When Al on Si's site next to N on O's site in α-quartz SiO2 in P3221 is calculated with HSE06 (remark: the host may rearrange around Al_Si–N_O(+2)), the transition level above valence band (+2/+1) is 0.65 eV and the transition level below conduction band (+2/+1) is 7.14 eV.
We ran r²SCAN+rVV10 on a film of cubic ZrRu(110) on cubic CeO2(110) and found that its shortest distance across is 2.13 Å and its interface dipole is 1.07 eV.
We ran r2SCAN on In(SH)S in Pmn21 and found that its calculated least direct gap is 1.54 eV.
We ran r2SCAN on MgIn2Ga4 in Cmmm and found that its field gradient Vzz (Mg) is 0.34 ×10²¹ V/m², its field gradient's asymmetry (Mg) is 0.65, its quadrupole coupling size (Mg) is 1.61 MHz, its highest NQR line (Mg) is 0.453 MHz, its field gradient Vzz (In) is 3.32 ×10²¹ V/m² and its field gradient's asymmetry (In) is 0.24.
When HfZrGe2O8 in I-4m2 (at 600 K) is calculated with r2SCAN, the lattice thermal conductivity within one 100 nm grain (a) is 4.4 W/(m K), the lattice thermal conductivity within one 100 nm grain (b) is 4.4 W/(m K) and the lattice thermal conductivity within one 100 nm grain (c) is 4.9 W/(m K).
When Cd0.5Zn0.5S0.5Se0.5 (wurtzite, P63mc) is measured, the band gap is 2.43 eV (film, 300 K, optical transmission). We ran GW (G₀W₀@HSE06) on ZnCdSSe in Cm (under an applied pressure of 1.5 GPa) and found that its calculated smallest direct gap is 2.620 eV.
We ran HSE06 on I-42d CdSnP2(110) on F-43m CdS(110) (remark: not checked against measurements) and found that its valence offset (film less substrate) is 1.07 eV and its conduction offset (film less substrate) is 0.17 eV.
We ran r2SCAN on CaMg8Cu4 in I4/mmm and found that its elastic constant (C11) is 119 GPa, its elastic constant (C12) is 17.0 GPa, its elastic constant (C13) is 30.5 GPa, its elastic constant (C33) is 103 GPa, its elastic constant (C44) is 19.5 GPa and its elastic constant (C66) is 16.0 GPa.